First-principles data

compound & space group & system & functional & result & observed \\
\hline
Sr5ZnIn4 & P4/mmm & - & r2SCAN & electrons per atom (filled shells, Zn 3d) 10; band centre from the Fermi level (filled shells, Zn 3d) -7.09 eV; electrons per atom (filled shells, In 5s) 1.6; band centre from the Fermi level (filled shells, In 5s) -5.17 eV; electrons per atom (filled shells, In 5p) 2.7; band centre from the Fermi level (filled shells, In 5p) -1.20 eV & - \\
La$_{4}$InGa$_{3}$O$_{12}$ & P-1 & - & PBEsol & hole mass (harmonic mean over directions) 2.546 m_e; energy of mixing from LaInO3 and LaGaO3 in the Pnma structure 16.52 meV/atom & - \\
MoS$_{2}$ (molybdenum(IV) sulfide) & P6$_{3}$/mmc & - & HSE06+D3 & volume 16.6 Å³ per atom & volume 17.73 Å³/atom (diffraction) \\
hexagonal BeO(11-20)/cubic CaS(100) interface & - & - & r2SCAN+rVV10 with HSE06 band edges & valence offset (film less substrate) -3.09 eV; conduction offset (film less substrate) 3.11 eV & - \\
H2As2ZrO6 & P-3m1 & - & rVV10 & lowest optical phonon at the zone centre (negative if imaginary) -100.0 cm⁻¹ & - \\
RbFe$_{3}$Te$_{3}$ & P2$_{1}$/m & - & r2SCAN & magnetic moment 1.39 μB per atom & - \\
YAg$_{2}$Zn$_{3}$(21-30) & P6/mmm & - & r2SCAN & surface energy 1.22 J/m² & - \\
ZrPt$_{8}$ & I4/mmm & B interstitial ($\mathrm{B_{i}}$) & r2SCAN & binding energy of one added B atom 0.39 eV; volume that one added B atom takes up 9.1 Å³; change of the cell's net moment with one B atom added 0.00 μB & - \\
NaCa$_{4}$(BO$_{3}$)$_{3}$ & Ama2 & - & r2SCAN & shear modulus 43.4 GPa; Young's modulus 113 GPa; Poisson ratio 0.31; density 3.09 g/cm³; hydrostatic bulk modulus 96.1 GPa; universal anisotropy index 0.36 & density 3.056 g/cm³ (polycrystal, X-ray density, powder X-ray diffraction) \\
GdY$_{15}$O$_{24}$ & C2 & - & r2SCAN & hole mass (along b) 3.7 m_e; hole mass (at 17° from the normal to the bc plane) 7.4 m_e; hole mass (at 17° from c) 11 m_e & - \\
ScAgZn2 & Fm-3m & La substituting for Sc, 1 in 8 & PBEsol & density of states within about 0.4 eV of the Fermi level 0.399 states/eV per atom & - \\
trigonal NaO6PtTe & P-31c & - & r2SCAN & mean Bader charge (Na) 0.90 e; mean Bader charge (Pt) 1.81 e; mean Bader charge (Te) 3.33 e; mean Bader charge (O) -1.01 e & - \\